{"compound": "karrooite (MgTi2O5)", "space_group": "Cmcm", "method": "r2SCAN meta-GGA", "static dielectric constant": 48.8, "experiment": "static permittivity 16 (pseudobrookite type, ceramic, 293 K, at 1 MHz)"}
{"compound": "MgGa4P4S", "space_group": "R3m", "system": "constrained to the CdGa4P4S lattice", "method": "r2SCAN meta-GGA", "static dielectric constant": 10.7}
{"compound": "MgZnSSe", "space_group": "R3m", "system": "+3% biaxial strain in the (10-10) plane, other dimensions held", "method": "r2SCAN meta-GGA", "static dielectric constant": 8.7}
{"compound": "Zn3O(SO4)2", "space_group": "P21/m", "method": "r2SCAN meta-GGA", "remark": "has imaginary modes", "static dielectric constant": 9.9}
{"compound": "NaBaSeF", "space_group": "P4/nmm", "method": "N12", "static dielectric constant": 12.4}
{"compound": "seifertite (SiO2)", "space_group": "Pbcn", "method": "r2SCAN meta-GGA", "static dielectric constant": 10.7, "experiment": "SiO2 (amorphous, quartz glass): static permittivity 3.8"}
{"compound": "SeS", "space_group": "P212121", "method": "r2SCAN and r2SCAN+rVV10", "static dielectric constant": 6.8}
{"compound": "Li3LaBi2", "space_group": "P-3m1", "method": "r2SCAN meta-GGA", "static dielectric constant": 28.7}
{"compound": "NaSb3F10", "space_group": "P63", "method": "r2SCAN meta-GGA", "static dielectric constant": 11.1}
{"compound": "β-Cu2P2O7", "method": "r2SCAN and HSE06", "static dielectric constant": 8.1}
{"compound": "K2PtS2", "space_group": "Cmc21", "method": "r2SCAN meta-GGA", "static dielectric constant": 8.2}
{"compound": "AgHgAsS3", "space_group": "Cc", "method": "r2SCAN meta-GGA", "static dielectric constant": 20.9}
{"compound": "CdVO3", "space_group": "Pnma", "method": "r2SCAN+U and HSE06", "static dielectric constant": 9.5}
{"compound": "K2HgO2", "space_group": "I4/mmm", "method": "r2SCAN meta-GGA", "static dielectric constant": 6.0}
{"compound": "Rb2ZrCl2Br4", "space_group": "C2/m", "system": "under uniaxial strain of -1% in the [010] direction", "method": "r2SCAN meta-GGA", "static dielectric constant": 9.1}
{"compound": "LaCoTeO6", "space_group": "P312", "method": "r2SCAN+U", "static dielectric constant": 13.5}
{"compound": "wolframite-type MnMoO4", "space_group": "P2/c", "method": "HSE06 hybrid DFT", "static dielectric constant": 17.3, "experiment": "MnMoO4 (C2/m): static permittivity 9.32 (polycrystal, 97% dense, microwave dielectric measurement)"}
{"compound": "MgS2O6F2", "space_group": "P-3", "method": "r2SCAN and r2SCAN+rVV10", "static dielectric constant": 3.7}
{"compound": "alpha-PbBiVO5", "method": "r2SCAN meta-GGA", "static dielectric constant": 23.7}
{"compound": "SrPdF6", "space_group": "Fm-3m", "system": "under biaxial strain of +3% in the (001) plane, other dimensions fixed", "method": "DFT (PBEsol)", "static dielectric constant": 5.7}
{"compound": "Li3Ti3Ir3Sn2Si", "space_group": "Imm2", "method": "r2SCAN+D3(BJ)-ATM", "static dielectric constant": 29.5}
{"compound": "CsRbAlGaS4", "space_group": "C2", "method": "r2SCAN meta-GGA", "static dielectric constant": 8.1}
{"compound": "Ba2CrNbO6", "space_group": "Fm-3m", "method": "r2SCAN+U and HSE06", "static dielectric constant": 24.7}
{"compound": "Ag2TiTeO6", "space_group": "R3", "method": "r2SCAN meta-GGA", "static dielectric constant": 14.1}